* Ca2(C2O4)Cl2·2H2O [C2/m, No. 12]: r2SCAN+rVV10 cell volume per atom 11.5 Å3/atom; vs observed: volume 11.88 Å³/atom (diffraction)
* sphalerite-type cadmium selenide: DFT (PBEsol) direction-averaged lattice contribution to the thermal conductivity at 300 K 8.647 W/mK, average lattice thermal conductivity of the isotopically pure crystal at 300 K 8.952 W/mK; vs observed: CdSe (wurtzite, P63mc): thermal conductivity 0.09 W/(cm K) (300 K)
* NiAs-type iron mononitride, double counting: fixed, kelvin: 600: PBEsol+DMFT at 600 K with a fixed double counting, paramagnetic paramagnetic DMFT band gap 0.0 eV, DFT+DMFT mass enhancement factor 3.5, Sommerfeld constant per formula unit calculated within DMFT 55.9 mJ/(mol K²), largest dynamically screened local magnetic moment along a single axis in the paramagnetic phase (DMFT) 1.6 Bohr magnetons, maximum instantaneous local moment along a single axis (DMFT) 2.29 Bohr magnetons
* FrFeF3 [C2, No. 5]: r2SCAN+U crystal density 6.22 g/cc, energy relative to competing phases -12 meV per atom
* Sc3Pd [Pnma, No. 62]: DFT (r2SCAN) energy relative to competing phases 35 meV per atom, DOS at E_F 1.18 per eV per atom
* Si: silicon with 1 C, 2 O and 2 H added, structure 76d767: PBEsol energy difference ΔE with respect to the starting configuration -0.27 eV
* scheelite thorium germanate: DFT (r2SCAN) ion-clamped dielectric constant 4.11, minimum optical vibrational frequency 112 cm⁻¹, top of the phonon spectrum at Γ with the LO–TO correction applied 803 cm⁻¹, Reststrahlen band width (Re ε < 0) within 770–1250 cm⁻¹ 0 cm⁻¹
* germanium diiodide (GeI2) [R-3m, No. 166]: r2SCAN+D4 crystal density 4.96 g/cc, energy relative to competing phases -25 meV per atom